Cs4Rb3NaBr8 (R-3m) / r2SCAN+rVV10 / number of electrons in occupied 5p states per Cs atom: 6.0 / occupied Cs 5p band center relative to the valence band maximum: -6.37 eV / number of electrons in occupied 4p states per Rb atom: 6.0 / occupied Rb 4p band center relative to the valence band maximum: -8.65 eV / number of electrons in occupied 4p states per Br atom: 5.8 / occupied Br 4p band center relative to the valence band maximum: -0.39 eV
Sr2CuO3 (Immm) / r2SCAN meta-GGA / magnetic moment: 0.00 μ_B/atom
TlHgAsS3 (Cmce) / HSE06 hybrid DFT / clamped-ion dielectric permittivity ε(∞): 7.03 / n: 2.65 / birefringence: 0.085 / reflectivity below the band gap: 0.204 / electronic polarizability volume: 24.0 Å³ per formula unit
MgLaIr2Ge2 (P-3m1, No. 164) / HSE06 hybrid DFT / computed band gap: 0.00 eV
C13H12MnN8 (P-1) / r2SCAN+rVV10 / average QTAIM atomic volume of Mn: 10.4 Å³ / average QTAIM atomic volume of C: 10.5 Å³ / average QTAIM atomic volume of N: 14.0 Å³ / average QTAIM atomic volume of H: 6.2 Å³
Sc3Pd2Cu (P-3m1) / r2SCAN+rVV10 / cell volume per atom: 17.4 A^3/atom
Ti3TaAl2C2 (P3m1, No. 156) / PBEsol with spin–orbit coupling / (1/ρ)(dρ/dT) at room temperature: 0.43 % per K / electrical resistivity at 77 K: 1.5 μΩ cm / resistivity of a 8 nm nanowire along the most favorable of the three axes at room temperature: 30 μΩ cm / current-weighted carrier mean free path ℓ (300 K): 11 nm / Drude relaxation time at room temperature: 24 fs / κel at room temperature from the Wiedemann–Franz relation: 36 W m-1 K-1
Sr2GeTe2S2 (P2_1/m, No. 11), positive charge carriers (holes) / r2SCAN with spin–orbit coupling (remark: The undoped crystal's own electrons and holes change the coefficient by 10 μV/K or more up to 10¹⁸ per cm³ at 600 K and up to 10¹⁹ at 900 K, and the second set's often at heavier doping and lower temperature too. Those values hang on the gap, and on giving electrons and holes the same relaxation time. r2SCAN usually makes a gap too narrow. HSE06 gives these bands a gap of 0.99 eV) / absolute Seebeck coefficient S(T = 600 K) at doping level N = 1e+18 cm⁻³: 490 uV/K / absolute Seebeck coefficient S(T = 600 K) at doping level N = 1e+19 cm⁻³: 314 uV/K / absolute Seebeck coefficient S(T = 600 K) at doping level N = 1e+20 cm⁻³: 142 uV/K
MgAg4Ga3 (C2/m, No. 12) / r2SCAN meta-GGA / principal EFG component Vzz at the Mg site: -0.13 ×10²¹ V/m² / Mg-site field-gradient asymmetry parameter: 0.05 / Mg NQCC (absolute value): 0.617 MHz / highest Mg NQR frequency: 0.185 MHz
Ba2ScPuS6 (P2_1/c, No. 14) / r2SCAN+rVV10 / Sc–S nearest-neighbor distance: 2.55 Å / Pu–S nearest-neighbor distance: 2.58 Å / Ba–S nearest-neighbor distance: 3.15 Å
Ca3Ta3NbN8 (R-3m) / r2SCAN meta-GGA / density of states at the Fermi level: 0.22 per eV per atom
Sr4(CN2)N2 (Pnma, No. 62) / r2SCAN meta-GGA / elastic shear modulus: 20.8 GPa / Young's modulus: 54.9 GPa / transverse contraction ratio: 0.32 / calculated density: 4.12 g/cm3 / bulk modulus: 46.1 GPa / universal elastic anisotropy index: 1.1
inverse spinel MgGa2O4 (Imma, No. 74) / r2SCAN meta-GGA / static dielectric constant ε0: 9.9; vs measured: MgGa2O4 (alloy, Fd-3m): static permittivity = 9.4 (microwave Hakki-Coleman resonator)
brookite (TiO2), v_Ti^{0}, under titanium-rich conditions / r2SCAN meta-GGA / net magnetic moment change Δμ: 0.0 Bohr magnetons
C7H15BF3N3O3S (P-1, No. 2) / r2SCAN+rVV10 / number of electrons in occupied 2p states per O atom: 4.8 / occupied O 2p band center relative to the valence band maximum: -2.56 eV / number of electrons in occupied 2p states per N atom: 3.4 / occupied N 2p band center relative to the valence band maximum: -5.54 eV / number of electrons in occupied 3p states per S atom: 1.4 / occupied S 3p band center relative to the valence band maximum: -5.81 eV
α-quartz SiO2, (C_O–K_i) defect complex / HSE06 hybrid DFT (remark: C_O–K_i(+3) may not be converged; the host may rearrange around C_O–K_i(+3); shallow levels aren't counted) / highest stable q: 3 e